DFT results

crystal	symmetry	system	experiment	functional	surface EA [eV]
Hf1 Se1 Te1	No. 216	(100) face, 9.7 Å film	-	DFT-r2SCAN	5.0
Ba1 Cu2 S4 Sn1	No. 152	(10$\bar{1}$0) face, outermost layer S, subsurface Sn, S and Cu, from the bulk band edges	Ba1 Cu2 S4 Sn1 (P3121): surface electron affinity = 3.28 eV (film, UPS and inverse photoemission)	DFT-r2SCAN	3.9
AgCuPO4	Pbca	(001) surface, ending in Cu over 2 O, from the bulk band edges	-	DFT-r2SCAN	5.7
Cl1 O4 P1 U1	No. 63	(001) face, 3.5 Å film	-	MS-PBEl	4.6
Sr2Ga2S5	Pbca	(010) surface, ending in S over S and 2 Sr, from the bulk band edges	-	DFT-HSE06	1.9
O3 Sn2	No. 148	(0001) face, outermost layer Sn, subsurface 3 O, from the bulk band edges	-	r²SCAN+rVV10	2.6
O3 Sr1 Te1	No. 14	(001) face, outermost layer O, subsurface Sr, from the bulk band edges	-	DFT-HSE06	0.9
PtSe2	R-3m	sheet, 2 layers	-	MS-PBEl	4.2
Se4 Sn5 Te1	No. 79	(110) face, outermost layer half a plane of SnTe, subsurface SnSe, from the bulk band edges	-	r²SCAN+rVV10	4.0
ullmannite-type IrSbSe	-	(110) face, outermost layer Se, subsurface Ir$_2$SbSe, from the bulk band edges	-	DFT-HSE06	3.7
Ge1 S1	No. 129	(101) face, outermost layer Ge, subsurface S, from the bulk band edges	Ge1 S1 (Pnma): surface electron affinity = 4.11 eV (photoemission ionisation energy minus band gap)	DFT-HSE06	3.5